Simulation summary

V2NbSi2 [P4/mbm], on the lattice of Ti2NbSi2; DFT (PBEsol); calculated band-gap energy: 0.0 eV
(110)-oriented Al5Ni2RhRu2 surface [P4mm, No. 99], 6.3 Å film; DFT (PBEsol); calculated band-gap energy: 0.0 eV
Ba2Cl6Mg [P-62m, No. 189]; PBE0-1/3+SOC; calculated band-gap energy: 6.2 eV
Ag3AsCsPRb2 [R3m, No. 160]; DFT (PBEsol); calculated band-gap energy: 1.2 eV
C16H15NO3 [P-1, No. 2]; HSE06 hybrid DFT; calculated band-gap energy: 3.3 eV
La3O4Br [P4/mmm]; HSE06 hybrid DFT; calculated band-gap energy: 3.9 eV
Be2Mg2STe3 [Pmm2]; GLLB-SC; calculated band-gap energy: 3.0 eV
CaO6Sn2Sr [Pmc21, No. 26]; HSE06 hybrid DFT; calculated band-gap energy: 3.8 eV
PbGdCuS3 [Cmcm]; r2SCAN meta-GGA; calculated band-gap energy: 1.9 eV
C8PbSi7 [P-4m2, No. 115]; HSE06 hybrid DFT; calculated band-gap energy: 1.4 eV
BeGe2N4Zn [Pc, No. 7]; DD-r2SCANH with spin-orbit coupling; calculated band-gap energy: 4.5 eV
In2MgSrZn2 [P-3m1, No. 164]; HSE03; calculated band-gap energy: 0.0 eV
GaInSb2 [P-4m2, No. 115], 2 + 2 superlattice; HSE06 hybrid DFT; calculated band-gap energy: 0.4 eV; vs lab value: Ga0.5In0.5Sb (alloy, F-43m): band gap = 0.43 eV
Fe5HfS6 [P-31m, No. 162]; HSE06 hybrid DFT (remark: not the ground state; doubtful); calculated band-gap energy: 0.4 eV
CmSbO4 [P21/c, No. 14]; HSE06 hybrid DFT; calculated band-gap energy: 3.2 eV
AlH4Na [I41/a, No. 88]; HSE06 hybrid DFT; calculated band-gap energy: 5.8 eV
O8V3Zn [Cm, No. 8]; r2SCAN+U; calculated band-gap energy: 0.5 eV
GeMo2Si3 [Amm2, No. 38]; HSE06 hybrid DFT; calculated band-gap energy: 0.0 eV
CuF4Mg [I4/mcm, No. 140]; r2SCAN+U; calculated band-gap energy: 3.6 eV
Pd3PtTe8 [C2/m]; HSE06 hybrid DFT; calculated band-gap energy: 0.0 eV
Fe5Si7 [I4mm, No. 107], -2% biaxial strain in the (001) plane; TASK; calculated band-gap energy: 0.0 eV
CaPtGe [Imm2]; r2SCAN+rVV10; calculated band-gap energy: 0.0 eV
InN [P42/mnm]; HSE06 hybrid DFT; calculated band-gap energy: 0.8 eV; vs lab value: InN (P63mc): band gap = 0.7 eV (approximate)
F4Ir [Fdd2, No. 43]; SCAN+rVV10; calculated band-gap energy: 0.5 eV
MnNTiV [I4mm, No. 107]; r2SCAN meta-GGA; calculated band-gap energy: 0.0 eV
Ag4In3GaO8 [P-3m1]; r2SCAN meta-GGA; calculated band-gap energy: 0.8 eV
LiSeTeY [P3m1, No. 156], on the lattice of LiScSeTe; DD-PBE0; calculated band-gap energy: 2.0 eV
CGeSn [Ima2, No. 46]; DFT (PBEsol); calculated band-gap energy: 0.0 eV
Al2BaTe4 [Cccm, No. 66]; HSE06 hybrid DFT; calculated band-gap energy: 2.4 eV
La5SbS4 [I4/mmm]; HSE06 hybrid DFT; calculated band-gap energy: 0.0 eV
MgHfN2 [P3m1]; r2SCANh; calculated band-gap energy: 3.5 eV
As2Ru2Sr [I4/mmm, No. 139]; AM05; calculated band-gap energy: 0.0 eV; vs lab value: band gap = 0 eV (a metal, no gap)